Computed values

Crystal & Space group & Case & Theory & Calculated electronic band gap [eV] & measured \\
\hline
VSn2S3Se3 & Cm & - & PBE+D3(BJ) & 0.00 & - \\
AlN & - & sheet & HSE06@PBE & 4.05 & - \\
CuSrSF & P4/nmm & - & DD-r²SCANH with spin-orbit coupling & 3.65 & band gap 3.1 eV \\
cubic diamond (carbon) & - & under uniaxial strain of +0.8% in the [001] direction & PBE+D4 & 4.40 & unstrained C (diamond II, Fd-3m): band gap 5.47 eV \\